DFT results

DFT-r2SCAN gives Li₈LuScTi₄Te₁₃ [P3m1] (remark: the magnetic order is undecided) a largest atomic magnetic moment of 1.15 Bohr magnetons, a magnetization of 0.07 T, a modulus of the electron spin polarization P(E_F) of 99 % and an energy change from FM to the most stable non-FM ordering of 0.0 meV per magnetic atom.
r2SCAN+U gives LaCoTeO₆ [P312] (evaluated at temperature T = 300 K) a median phonon mean free path for heat conduction of 29 nm, a median group velocity of heat-carrying phonons of 2.9 km/s and a κ-weighted median phonon relaxation time of 10 ps.
DFT-r2SCAN gives Ca2Ir4Ge3Sb [P-4m2] a number of 5s electrons per antimony atom in filled states of 1.5, a normalized first moment of the occupied Sb 5s projected density of states about E_F of -10.69 eV, a number of 5p electrons per antimony atom in filled states of 3.3 and a normalized first moment of the occupied Sb 5p projected density of states about E_F of -4.67 eV.
DFT-HSE06 gives the point defect S(Sb) in ordered Sb₂Se₁.₅S₁.₅ [Pmc2₁] (2b position, fractional coordinates 0.5, 0.21, 0.62) (remark: further charges may be stable) a (+1/-1) thermodynamic transition level above the valence band edge of 0.71 eV and a (+1/-1) thermodynamic transition level below the conduction band edge of 0.79 eV.
DFT-r2SCAN predicts that MgPtSc2O6 [R-3] has a SOC-corrected cohesive energy of 5.84 eV per atom.
r2SCAN+rVV10 gives K₂VAs₂ [Ibam] an enthalpy of formation of -0.66 eV per atom.
DFT-HSE06 predicts that Ca2Pd3Si [R-3m] has a computed bandgap of 0.00 eV.
HSE06 + SOC predicts that Ag₂BeSnS₄ [I4̄2m] has an intrinsic carrier concentration at 900 K of 9e+15 cm^-3.
DFT-HSE06 gives Ca₂ZnO₃ [Immm] an enthalpy of formation of -2.42 eV per atom.
r2SCAN+rVV10 predicts that Ga₂GeTe₄ [P3̄m1] has a density of 5.55 g cm⁻³, an energy above the lowest-energy combination of other phases of 60 meV/atom and a cohesive energy (E_coh) of 3.11 eV per atom.
r2SCAN+D3(BJ) predicts that a two-dimensional structure of TiGeTe₄ [Cmc2₁] (2L) has an effective mass of electrons of 0.50 mₑ.
DFT-r2SCAN gives Sc4RhZn3 [P4/mmm] a DOS at the Fermi level of 0.68 per eV per atom.
DFT-r2SCAN gives Sr₂Ag₃ [Cmcm] a smallest silver–silver separation d_min of 2.72 Å and a nearest-neighbour Sr–Ag distance of 3.24 Å.
r2SCAN+U gives Ca2MnNb2O8 [C2/c] a maximum integrated spin magnetization within an atomic sphere of 4.22 Bohr magnetons.
DFT-r2SCAN predicts that FeAsO₄ (100) [Pmn2₁] (thickness t = 8.7 Å) (remark: not the ground state) has a highest spin moment of any atom of 4.155 Bohr magnetons.
DFT-PBEsol predicts that Sr2InNbO6 [P21/c] has an enthalpy of formation of -2.70 eV per atom.
r2SCAN+rVV10 shifted to the HSE06 gap gives KTl₄Cl₅ [Immm] a long-wavelength refractive index of 1.99, an ion-clamped dielectric constant of 3.97, a 589 nm refractive index of 2.07, a Δn (long-wavelength limit) of 0.025, a birefringence Δn at 589 nm of 0.032 and a reciprocal dispersive power of 17.
DFT-r2SCAN gives RuPSe [P2₁/c] (evaluated at temperature T = 300 K) a wavenumber below which vibrational modes carry 50% of the heat current of 92 cm^-1 and a wavenumber below which vibrational modes carry 90% of the heat current of 163 cm^-1.
r2SCAN+rVV10 gives melt-quenched amorphous BiO (atomic ratio Bi:O = 40:60) (remark: a learned potential made the glass) an average Born dynamical charge of bismuth of 3.86 e and an average Born dynamical charge of oxygen of -2.57 e.
Experiment gives Nb3B4 (Immm) a resistivity of 34 μΩ cm (298 K). phonons alone in r2SCAN, at 300 K gives Nb₃B₄ [Immm] an electron λ_mfp (300 K, r2SCAN, any SOC correction applied) of 11.4 nm and a ρ_ph(300 K) of 9.78 μΩ-cm.
DFT-HSE06 predicts that F4̄3m CdS(100) deposited on P4̄m2 InGaP₂(001) [zincblende (100)], fit 4 (remark: not checked against measurements) has a valence band step from the substrate to the film of -0.77 eV and a conduction band step from the substrate to the film of -0.46 eV.
DFT-r2SCAN predicts that La₂Pt₄GaGe₃ [P4̄m2] has a number of 4p electrons per germanium atom in filled states of 2.8 and a normalized first moment of the occupied Ge 4p projected density of states about E_F of -3.78 eV.
a hybrid's calculation of manganese's light (HSE06 ΔSCF on r2SCAN+U's structure, scaled to measurement) gives LiMgZn₂GaO₅ [C2] an E_em(Mn²⁺) of 2.3 eV.
PET-MAD-S 1.6 (machine-learned potential) predicts that AlGa4P4Sb [R3m] (remark: without LO-TO splitting) has a highest phonon wavenumber at q = 0 (without LO–TO splitting) of 413 cm^-1.